Simulation summary

Compound	Symmetry	Theory	Volume [Å³ per atom]	lab value
Ir3 Ni2 Y1	P6/mmm, hexagonal	DFT (r2SCAN)	15.6	-
ordered Cs<sub>0.25</sub>Rb<sub>0.75</sub>Br<sub>0.75</sub>I<sub>0.25</sub>	Amm2, orthorhombic	DFT (r2SCAN)	45.8	-
F8 Na2 Pb1 Rb1	P2/m, monoclinic	DFT (r2SCAN)	16.8	-
Pb1 S4 Sc2	R-3m, rhombohedral	BEEF-vdW	28.1	Pb1 S4 Sc2 (Pnma): volume 21.40 Å³/atom (diffraction)